formula, symmetry, functional, incompressibility [GPa], lab value
CdHg4Se2Te3, I-4m2, MACE-MPA-0 (machine-learned potential), 37, -
NiRu3Ga4, Im-3m, r2SCAN+rVV10, 223, -
Ca3Sb2, Pnma, r2SCAN+rVV10, 39, -
In4Bi3Sb, P4mm, r2SCAN+rVV10, 36, -
PdTe2, Pnma, DFT (PBEsol), 76, "PdTe2 (trigonal layered CdI2-type, P-3m1): bulk modulus 59 GPa (powder, 300 K, high-pressure XRD)"
BaZn2AgGe, I4mm, DFT (PBEsol), 61, -
BeZnS2, P-4m2, DFT (PBEsol), 88, -
NiZn2In, Cmcm, DFT (r2SCAN), 88, -
LuAgSi, P-62m, DFT (r2SCAN), 102, -
FePd2Pt, P4/mmm, DFT (r2SCAN), 206, -
FeBe3, Pm-3m, DFT (r2SCAN), 153, -
Sc5ZrPd4, P4/mmm, DFT (r2SCAN), 104, -
Nb4CoRu5, C2/m, DFT (r2SCAN), 243, -
SrGe2F6, C2/c, DFT (r2SCAN), 17, -
Ca3AlO, Pm-3m, MACE-MPA-0 (machine-learned potential), 49, -
LaRhGa2, Cmmm, DFT (r2SCAN), 96, -
CaMg14MnO16, P4/mmm, r2SCAN+U, 161, -
MnNi3, I4/mmm, DFT (r2SCAN), 189, -
NaSnH, P21/m, DFT (PBEsol), 21, -
Ti3VPt12, P4/mmm, DFT (r2SCAN), 254, -
SrSc4Au5, P4/mmm, DFT (r2SCAN), 96, -
Pd2Cu5, Cmmm, r2SCAN+rVV10, 178, -
ordered Sr0.8Ca0.2Mg, P4/mmm, DFT (r2SCAN), 22, -
YCoF6, C2, r2SCAN+U, 46, -